Simulation summary

NiCoTe₂O₆ in P2₁
functional: r²SCAN+U
cell volume per atom: 14.6 Å³ per atom

Al₂GaNSb₂ in Cm
functional: PET-MAD-S 1.6 (machine-learned potential)
cell volume per atom: 21.1 Å³ per atom

In₃P₂O₈ in I4̄3d
functional: DFT-r2SCAN
cell volume per atom: 13.4 Å³ per atom
experiment: volume = 13.34 Å³/atom (293 K, diffraction)

ScPdGe in Pnma
functional: DFT-r2SCAN
cell volume per atom: 17.2 Å³ per atom

Sn₃Ti₄Li in P6̄c2
functional: DFT-PBE
cell volume per atom: 18.9 Å³ per atom

layered hexagonal MoMgN₂, (0001) biaxial strain, ε = -2%
functional: PET-MAD-S 1.6 (machine-learned potential)
cell volume per atom: 9.3 Å³ per atom
experiment: unstrained MoMgN2 (P63/mmc): volume = 9.68 Å³/atom (298 K, diffraction)

Pd₂Ni₄Sc₂B in P4/mmm
functional: DFT-r2SCAN
cell volume per atom: 12.9 Å³ per atom

GeSe₂O₆ in Pa3̄
functional: DFT-r2SCAN
cell volume per atom: 13.2 Å³ per atom